r2SCAN+rVV10 gives monoclinic B₄O₅F₂ (No. 12) a gap slope with pressure of -125 meV/GPa, a computed gap slope with log volume of 2.08 eV, a computed least direct gap slope with log volume of 1.55 eV and a hydrostatic bulk modulus of 16.6 GPa. r2SCAN+rVV10 gives orthorhombic europium diiodide (EuI₂) (No. 62) (T/K = 300) a median free path (heat carriers) of 22 nm, a median speed (heat carriers) of 1.3 km/s and a median lifetime (heat carriers) of 16 ps. r2SCAN meta-GGA predicts that hexagonal Sc₂CBi (No. 194) has a colour CIELAB (L*) of 76, a colour CIELAB (a*) of -1, a colour CIELAB (b*) of 2 and a colour CIELAB (C*) of 2. r2SCAN meta-GGA predicts that rhombohedral PdTi₄Se₈ (No. 166) has a formation energy of -1.13 eV/atom. r2SCAN+rVV10 with HSE06 band edges predicts that MoTeS on MoSeTe (remark: unreliable, as it has next to no gap; this method failed a lab check: barrier for holes) has a hole barrier from the lower sheet into the upper of 1.08 eV. r2SCAN+U predicts that synchysite CaCe(CO₃)₂F has a distance to the next valence band of its spin of 0.00 eV and a distance to the valence top of the other spin of 2.09 eV. r2SCAN meta-GGA gives V_O× in orthorhombic dimagnesium silicate (Mg₂SiO₄) (No. 36) (4a site (0, 0.25, 0.36), O-rich conditions) a formation energy of 6.76 eV. r2SCAN+U gives orthorhombic yttrium orthochromite (YCrO₃) (No. 62) (T/K = 300) a median free path (heat carriers) of 61 nm, a median speed (heat carriers) of 3.8 km/s and a median lifetime (heat carriers) of 14 ps. r2SCAN+U gives ilmenite-type manganese metastannate (No. 148) a field gradient Vzz (Mn) of 2.34 ×10²¹ V/m², a field gradient's asymmetry (Mn) of 0.00, a quadrupole coupling size (Mn) of 18.7 MHz, a highest NQR line (Mn) of 5.61 MHz, a field gradient Vzz (Sn) of 4.26 ×10²¹ V/m² and a field gradient's asymmetry (Sn) of 0.00. r2SCAN+rVV10 gives the PrMg₂(111)/hexagonal GaN(101̄0) interface (remark: this method failed a lab check: work of separation) a work of separation of 2.70 J/m². r2SCAN meta-GGA predicts that monoclinic Pd₈GeP₂ (No. 12) has a nearest neighbours (Pd–P) of 2.28 Å and a nearest neighbours (Pd–Ge) of 2.51 Å. r2SCAN meta-GGA predicts that monoclinic Y₈NiGa₂ (No. 12) has a mean Bader charge (Y) of 0.96 e, a mean Bader charge (Ni) of -2.77 e and a mean Bader charge (Ga) of -2.45 e. QSGW gives trigonal NaLiHfF₆ (No. 149) a computed smallest direct gap of 13.58 eV. r2SCAN+U+rVV10 predicts that tetragonal Cs₃Mn₂Br₇ (No. 139) has a Neel temperature of 42 K, a mean field temperature of 86 K, a Curie Weiss temperature of -118 K, a magnon bandwidth of 8.8 meV and a fastest magnon speed of 4.8 km/s. r2SCAN+rVV10 gives triclinic CsAs₂S₄ (No. 2) an electron mass (at 7° from b) of 0.42 m_e, an electron mass (at 10° from c) of 1.9 m_e and an electron mass (at 5° from the normal to the bc plane) of 2.4 m_e. r2SCAN meta-GGA gives orthorhombic Sr₅Pt₄ (No. 62) a states at the Fermi level of 0.24 per eV per atom. r2SCAN meta-GGA gives monoclinic Hf₄Zr₃N₈ (No. 12) a permittivity at 633 nm (ε1) of -4.5 and a permittivity at 633 nm (ε2) of 3.5. r2SCAN+rVV10 gives the Ca(110)/Mo(110) interface, lattice match 2 a work of separation of 1.93 J/m², a shortest distance across of 2.69 Å and a contact potential of -1.73 eV. HSE06+SOC predicts that conduction electrons in rhombohedral Bi₂TeI (No. 166) has a Seebeck coefficient at 300 K (doping 1e+20 per cm³) of -33 μV/K and a Seebeck coefficient at 300 K (doping 1e+21 per cm³) of -20 μV/K. r2SCAN meta-GGA gives trigonal CaGaSn (No. 156) a mean Bader charge (Ca) of 1.38 e, a mean Bader charge (Ga) of -0.58 e and a mean Bader charge (Sn) of -0.80 e. r2SCAN+U gives triclinic NiVO₃ (No. 2) an elastic constant (C44) of 92.8 GPa, an elastic constant (C55) of 89.5 GPa, an elastic constant (C66) of 103 GPa, an elastic constant (C14) of -1.6 GPa, an elastic constant (C15) of -12.3 GPa and an elastic constant (C16) of 0.7 GPa. r2SCAN meta-GGA predicts that Mg2TeO5 (C2/c) (at 300 K) has a median free path (heat carriers) of 46 nm, a median speed (heat carriers) of 3.7 km/s and a median lifetime (heat carriers) of 9.9 ps. LAK predicts that LiO (P-62m) (at 3 GPa) has a volume of 7.9 Å³/atom. When LiO (P63/mmc) at ambient pressure is measured, the volume is 8.37 Å³/atom (diffraction). r2SCAN+rVV10 predicts that RbAgHCl3 (C2/m) has a field gradient Vzz (Rb) of -1.56 ×10²¹ V/m², a field gradient's asymmetry (Rb) of 0.09, a quadrupole coupling size (Rb) of 5.03 MHz, a highest NQR line (Rb) of 2.52 MHz, a field gradient Vzz (Ag) of -20.2 ×10²¹ V/m² and a field gradient's asymmetry (Ag) of 0.02.